| Element | Ionization potential (eV) |
|---|---|
| carbon | 11.26 |
| holmium | 6.02 |